Simulation summary

- wurtzite manganese(II) oxide: HISS (remark: not the ground state) atomic volume 13.6 Å3/atom; vs lab value: volume 13.26 Å³/atom (diffraction)
- SrSnBr<sub>4</sub> [P2/m]: DFT-LDA atomic volume 31.4 Å3/atom
- CuSbS2 [P-1]: r2SCAN+rVV10 atomic volume 22.8 Å3/atom; vs lab value: CuSbS2 (Pnma): volume 20.70 Å³/atom (diffraction)
- LaScSe<sub>3</sub> [Pnma]: PET-OMat-S+D3(BJ) (machine-learned potential) atomic volume 25.0 Å3/atom
- IrCu3Al6 [P3m1]: r2SCAN-L atomic volume 15.0 Å3/atom
- tetragonal diplatinum silicide, +2% uniaxial strain along [001]: DFT (PBEsol) atomic volume 15.4 Å3/atom; vs lab value: unstrained Pt2Si (I4/mmm): volume 15.49 Å³/atom (diffraction)
- HfPt<sub>2</sub>S<sub>5</sub>Se [P3m1]: rVV10 atomic volume 20.9 Å3/atom
- NbCr<sub>2</sub>C<sub>2</sub> [R-3m], +1.5% uniaxial strain along [1-100]: r2SCAN+SOC atomic volume 10.6 Å3/atom
- BaSrCuAs<sub>2</sub> [Cmc2<sub>1</sub>]: DFT (PBEsol) atomic volume 27.0 Å3/atom
- Mn<sub>8</sub>GaGe<sub>3</sub> [Amm2]: DFT (PBEsol) atomic volume 12.6 Å3/atom
- NiCu3 [Pmm2]: DFT (r2SCAN) atomic volume 11.2 Å3/atom
- HfRuB<sub>2</sub> [Pnma]: DFT (r2SCAN) atomic volume 11.2 Å3/atom
- CuAl<sub>5</sub>Se<sub>8</sub> [F-43m]: DFT (r2SCAN) atomic volume 20.9 Å3/atom
- montroydite (mercury(II) oxide): r2SCAN+D4 atomic volume 16.3 Å3/atom; vs lab value: volume 16.07 Å³/atom (diffraction)
- C<sub>4</sub>H<sub>8</sub>CrO<sub>5</sub> [C2/c]: r2SCAN+U+rVV10 atomic volume 9.3 Å3/atom
- MoPd<sub>3</sub> [Pmmn]: DFT (PBEsol) atomic volume 14.5 Å3/atom
- Sc<sub>3</sub>MgRu<sub>4</sub> [R-3m]: DFT (r2SCAN) atomic volume 15.9 Å3/atom
- TaAsP [P2/c], -1.6% uniaxial strain along [010]: r2SCAN-L atomic volume 17.0 Å3/atom
- TiWMn [I4mm], +2% biaxial strain in the (110) plane: DFT (r2SCAN) atomic volume 14.4 Å3/atom
- KPdSe [P2<sub>1</sub>/c]: DFT (r2SCAN) atomic volume 27.4 Å3/atom
- Ti<sub>8</sub>TaNb<sub>2</sub> [C2/m]: DFT (r2SCAN) atomic volume 17.6 Å3/atom
- CsNaBr<sub>2</sub> [P4/nmm]: r2SCAN+rVV10 atomic volume 37.0 Å3/atom
- NiPd2Au [P4/mmm]: DFT (r2SCAN) atomic volume 14.7 Å3/atom
- CuAgZnBr<sub>4</sub> [P1], P1 order with 67% unlike pairs: DFT (PBEsol) atomic volume 26.5 Å3/atom
- ZrIr<sub>6</sub>Ga<sub>5</sub> [Cmmm]: DFT (r2SCAN) atomic volume 14.5 Å3/atom
- SiGeO<sub>4</sub> [I-4]: DFT (r2SCAN) atomic volume 15.3 Å3/atom
- Y<sub>2</sub>RhIrGa<sub>2</sub> [Pmc2<sub>1</sub>]: DFT (r2SCAN) atomic volume 19.0 Å3/atom
- Mg<sub>4</sub>In<sub>4</sub>Ga [Cm]: DFT (PBEsol) atomic volume 22.3 Å3/atom
- AgInTe<sub>0.75</sub>S<sub>1.25</sub> [I-42d], random substitutional alloy: r2SCAN+rVV10 atomic volume 27.3 Å3/atom
- WMoO6 [R3m], +1% uniaxial strain along [0001]: mBEEF atomic volume 14.2 Å3/atom
- Ba<sub>2</sub>SrLu<sub>4</sub>O<sub>9</sub> [R3]: mBEEF atomic volume 16.0 Å3/atom
- ZrNiCuAl [P6<sub>3</sub>mc]: DFT (r2SCAN) atomic volume 14.9 Å3/atom